Crystal, Symmetry, Method, Wavenumber shift per unit pressure of the highest-lying mode [cm-1/GPa], Mode Grüneisen parameter γ of the highest optical phonon, Minimum of −∂ln ω_i/∂ln V over modes with ω_i ≥ 50 cm-1, Bulk modulus [GPa], observed
LaAl12O19, No. 186, r2SCAN, 4.7, 1.17, -2.44, 205, -
Ba3AgSbO6, No. 167, r2SCAN, 5.6, 0.88, 0.56, 95, -
Ba3LaS4, No. 13, r²SCAN+rVV10, 5.4, 1.23, 0.1, 55, -
Bi2O2Se, I4/mmm, r2SCAN, 6.0, 1.17, 0.76, 85, -
TiRu3O8, No. 71, r2SCAN, 4.8, 1.68, -6.2, 255, -
AlB2-type ScB2, -, r2SCAN, 5.9, 1.52, 0.87, 195, "bulk modulus = 196 GPa (powder, high-pressure X-ray diffraction)"
B2 IrAl, No. 221, r2SCAN, 2.8, 2.34, 2.34, 251, -
PbTcO3, No. 227, r2SCAN, 7.1, 1.73, 0.21, 162, -
Sr6YAl(BO3)6, No. 148, r2SCAN, 6.5, 0.44, -0.07, 91, -
Ti4Co7Ge6, No. 229, r2SCAN, 3.3, 1.69, 0.8, 173, -
Sr2CuGaO3S, No. 129, r2SCAN, 4.0, 0.63, 0.58, 103, -
NiCu3, Cmmm, r2SCAN, 3.6, 2.34, 1.5, 180, -